DFT results

1. hexagonal Al₂NiZr₆ in P6̄2m, No. 189: DFT (r2SCAN) (remark: metallic, and in good metals electrons carry most of the heat) bulk-to-shear modulus ratio 1.95, longitudinal acoustic velocity 5.54 km/s, transverse elastic wave velocity vt 3.06 km/s, average acoustic velocity 3.41 km/s, Debye temperature 372 K, κL,min 0.87 W m⁻¹ K⁻¹
2. rhombohedral Al₂Sr₂Zn₁₅ in R3̄m, No. 166: DFT (r2SCAN) colour parameter L* 88, a* coordinate in CIELAB color space -1, b* coordinate in CIELAB colour space -1, C* (CIELAB color) 2
3. monoclinic F₁₀Sr₂Zn₃ in C2/m, No. 12: DFT (r2SCAN) mean net atomic charge of Sr from Bader analysis 1.76 e, mean net atomic charge of Zn from Bader analysis 1.51 e, mean net atomic charge of F from Bader analysis -0.80 e
4. β-manganese selenide: DFT (r2SCAN) compression modulus 52 GPa
5. monoclinic F₆InRh in C2/m, No. 12, atomically thin sheet, 3-layer: HSE06+D3 calculated minimum direct band gap 3.995 eV
6. FeIr4CuGa2 in P4/mmm: r2SCAN + spin-orbit coupling orbital moment of Cu for c-axis magnetisation -0.010 Bohr magnetons, orbital magnetic moment of copper with spins along the a axis -0.011 Bohr magnetons
7. La2MgAl in Fm-3m: DFT (r2SCAN) real part of the dielectric function at 633 nm -3.2, imaginary part of the dielectric function at 633 nm 27
8. La2ScCrS6 in P21/c: DFT (r2SCAN) modulus of rigidity (G) 40.9 GPa, Young's modulus 105 GPa, Poisson's ratio σ 0.29, mass density 4.35 g/cm³, incompressibility K 82.3 GPa, universal anisotropy index A^U 0.39
9. monoclinic CoSi₃Zr₃ in C2/m, No. 12: DFT (r2SCAN) ρλ along the worst axis 48.5 ×10⁻¹⁶ Ω m²
10. Ba4Mg3Zn in Pmm2: DFT (r2SCAN) ρλ along the worst axis 114 ×10⁻¹⁶ Ω m², spin polarization P of the electric current -4 %
11. tetragonal AuPd₂Zn₂ in P4/mbm, No. 127: DFT (r2SCAN) V/N 15 Å3/atom
12. orthorhombic BrCl (bromine monochloride) in Cmcm, No. 63: r2SCAN+rVV10 main component Vzz of the EFG tensor at Br 125 ×10²¹ V/m², ηQ(Br) 0.08, magnitude of the Br quadrupole coupling constant 936 MHz, highest ν_NQR(Br) 469 MHz, main component Vzz of the EFG tensor at Cl -26.0 ×10²¹ V/m², ηQ(Cl) 0.57
13. orthorhombic Hf₂N₃V in Immm, No. 71: PET-OMat-S (machine-learned potential) polycrystalline shear modulus in the Voigt-Reuss-Hill approximation 119.4 GPa, VRH-averaged elastic modulus E 308.9 GPa, VRH Poisson's ratio 0.294, longitudinal wave velocity of the polycrystalline aggregate 5.990 km/s, transverse sound velocity vt of the polycrystalline aggregate 3.238 km/s, Debye temperature ΘD from the average sound velocity 484.7 K
14. rhombohedral Al₇As₄P₃ in R3m, No. 160, germanium at the aluminum position (Ge_Al) (site 2 of 7), 1 out of 21: DFT (r2SCAN) substitution energy 2.3 eV
15. Ba2CuS3 in Cmc21: DFT (r2SCAN) enthalpy of formation -1.6 eV per atom
16. hexagonal diamond Si in P63/mmc: hybrid DFT (HSE06) (remark: without LO-TO splitting) highest Γ-point phonon frequency 523 cm-1 [observed: highest zone-centre phonon 516 cm⁻¹ (4-layer polytype, powder, Raman at room temperature)]
17. rutile tin dioxide in P4₂/mnm, No. 136, zinc–zinc complex (Zn_Sn–Zn_Sn): hybrid DFT (HSE06) (remark: the host may rearrange around Zn_Sn–Zn_Sn(-1)) pair binding energy (EF at midgap, positive = bound) 0.86 eV
18. monoclinic Ba₃Bi₄Zn₂ in C2/m, No. 12: r2SCAN+rVV10 ħω_p 2.17 eV, RMS Fermi velocity 3.61 ×10⁵ m/s, ρλ 43.1 ×10⁻¹⁶ Ω m², ωp,min 1.31 eV, largest principal plasma frequency 2.69 eV, ρλ along the most favorable axis 31.5 ×10⁻¹⁶ Ω m²
19. tetragonal CdHgSe₄Zn₂ in I4̄2m, No. 121: DFT (r2SCAN) CBM effective mass 0.08 m0
20. monoclinic MgPd₂Pt₄ in C2/m, No. 12: DFT (r2SCAN) ħω_p 3.26 eV, RMS Fermi velocity 2.30 ×10⁵ m/s, ρλ 13.8 ×10⁻¹⁶ Ω m², ωp,min 2.83 eV, largest principal plasma frequency 3.47 eV, ρλ along the most favorable axis 12.4 ×10⁻¹⁶ Ω m²
21. In5NP2As2 in R3m: DFT (LDA) V/N 24 Å3/atom
22. ScZrAu2 in P4/mmm: DFT (r2SCAN) real part of the dielectric function at 633 nm -4.3, imaginary part of the dielectric function at 633 nm 8.1
23. amorphous Ge27Ag18Te30Se25: r2SCAN+rVV10 (remark: a learned potential made the glass; this method failed its lab check; its conductivities tend to be low) kAF (T = 600 K) 0.172 W m⁻¹ K⁻¹
24. Tb4OsBr4 in C2/c: r2SCAN+rVV10 (remark: 4f levels left out) ΔE_hull 0.0 meV/atom, mass density 7.44 g/cm³, spin-orbit-corrected formation energy per atom -1.487 eV per atom